MgTi2(PO4)3 (space group R-3c) was studied in r²SCAN+U, where its spontaneous magnetization equals 0.053 T.

Ni6Cu3Zn (space group Cm) was studied in DFT (r2SCAN), where its spontaneous magnetization equals 0.30 T and its spin polarization P at the Fermi energy equals -53 %.

TiVF6 (space group R-3) was studied in r²SCAN+U, where its spontaneous magnetization equals 0.32 T.

Hf3CoAl3Ge2 (space group P-62m) was studied in DFT (r2SCAN), where its spontaneous magnetization equals 0.11 T and its spin polarization P at the Fermi energy equals -5 %.

TaNi5Pt6 (space group Cmmm) was studied in DFT (r2SCAN), where its spontaneous magnetization equals 0.33 T and its spin polarization P at the Fermi energy equals -56 %.

Within DFT (r2SCAN), Sr2Ca3Mg3 (space group Immm) is found to have a spontaneous magnetization of 0.019 T and a spin polarization P at the Fermi energy of 7 %.

Pu2VCl8 (space group C2/m) was studied in r²SCAN+U+rVV10, where its spontaneous magnetization equals 0.55 T.

Within r²SCAN+U+rVV10, Ag3MoI2Cl6 (space group C2/m) is found to have a spontaneous magnetization of 0.037 T and a spin polarization P at the Fermi energy of 95 %.

KNiAu3(CN)6 (space group P312) was studied in DFT (r2SCAN), where its spontaneous magnetization equals 0.076 T.

Within r²SCAN+U+rVV10, WSe6ICl6 (space group P-1) is found to have a spontaneous magnetization of 0.030 T.

Within r²SCAN+rVV10, C26H24Cl2CoN4O8 (space group P-1) is found to have a spontaneous magnetization of 0.053 T.

CoPtSb6 (space group C2/m) was studied in r²SCAN+rVV10, where its spontaneous magnetization equals 0.048 T and its spin polarization P at the Fermi energy equals 37 %.

YFe (space group R-3m) was studied in r²SCAN+rVV10, where its spontaneous magnetization equals 0.39 T and its spin polarization P at the Fermi energy equals -11 %.

Gd2Ni12As7 (space group P-6) was studied in DFT (r2SCAN), where its spontaneous magnetization equals 0.004 T and its spin polarization P at the Fermi energy equals -5 %.

Within DFT (r2SCAN), Fe6Ge2Si (space group P-62m) is found to have a spontaneous magnetization of 1.40 T and a spin polarization P at the Fermi energy of -52 %.

Within DFT (r2SCAN), Ni6GaGe (space group P4/mmm) is found to have a spontaneous magnetization of 0.18 T and a spin polarization P at the Fermi energy of -75 %.

Within DFT (r2SCAN), MgZr2C (space group P63/mmc) is found to have a spontaneous magnetization of 0.024 T and a spin polarization P at the Fermi energy of -17 %.

Tl2AuSn3S8 (space group R3m) was studied in r²SCAN+rVV10, where its spontaneous magnetization equals 0.022 T and its spin polarization P at the Fermi energy equals 22 %.

Within DFT (r2SCAN), TaNiRhGa (space group I-4m2) is found to have a spontaneous magnetization of 0.21 T and a spin polarization P at the Fermi energy of -15 %.

FeNi9Ge2 (space group P4/mmm) was studied in DFT (r2SCAN), where its spontaneous magnetization equals 0.56 T and its spin polarization P at the Fermi energy equals -57 %.

Within DFT (r2SCAN), Co2CrGa (space group Fm-3m) is found to have a spontaneous magnetization of 0.79 T and a spin polarization P at the Fermi energy of 66 %. Experiment gives it a saturation moment per atom of 0.7525 μB.

ZnVF6 (space group P-1) was studied in r²SCAN+U, where its spontaneous magnetization equals 0.12 T.

Within DFT (r2SCAN), Mn2Pd9As (space group P4/mmm) is found to have a spontaneous magnetization of 0.64 T and a spin polarization P at the Fermi energy of -21 %.

Within r²SCAN+U+rVV10, Rb2TlTiCl6 (space group Pmmn) is found to have a spontaneous magnetization of 0.036 T.